DFT results

| crystal | space group | case | observed | method | result |
|---|---|---|---|---|---|
| AgNbSe₂ | P6₃mc, No. 186 | - | - | r2SCAN+rVV10 | density 7.28 g/cm^3; energy relative to the most stable decomposition products 71 meV atom⁻¹; E_coh per atom 4.50 eV/atom |
| ordered AuTe₀.₅S₀.₅ | Pmn2₁, No. 31 | - | - | HSE06 hybrid DFT | calculated Eg^dir 1.77 eV |
| FeNiP₄ | P2₁, No. 4 | - | - | r2SCAN meta-GGA | net magnetization 0.00 μ_B/atom |
| cubic BaSnO3 | Pm-3m | - | volume = 13.87 Å³/atom (diffraction) | AM05 | V/N 14.4 Å^3/atom |
| CaSnTe₂ | P4/mmm, No. 123 | gap: own, wavelength: 589, thickness: 500 | - | r2SCAN+rVV10 with independent particles and r2SCAN+rVV10's gap | ε∞ (IPA) 22.47 |
| Ge2SnN4 | I-42d | - | - | DFT (PBE) | formation energy from the elements 0.18 eV/atom |
| Rb₂ZrS₃ | Cmcm, No. 63 | - | - | HSE06 hybrid DFT | calculated Eg^dir 2.62 eV |
| CdIn₄I₂Br₄ | P4/mnc, No. 128 | - | - | a fit to the RPA's screening (on r2SCAN's bands) | screening wavenumber 1.15 Å⁻¹ |
| Cs2(NO2)Cl | Pmm2 | - | - | HSE06+D3 | net magnetization 0.00 μ_B/atom |
| L12 ScAl₃ | Pm-3m, No. 221 | - | - | r2SCAN meta-GGA | V/N 17.1 Å^3/atom |
| Gd₅Mn₂O₁₂ | C2/m, No. 12 | - | - | DFT (PBE) | energy relative to the most stable decomposition products 0 meV atom⁻¹ |
| RbLaNiO₃ | Imm2, No. 44 | at 2 GPa | - | DFT (PBE) | calculated direct band gap 0.309 eV |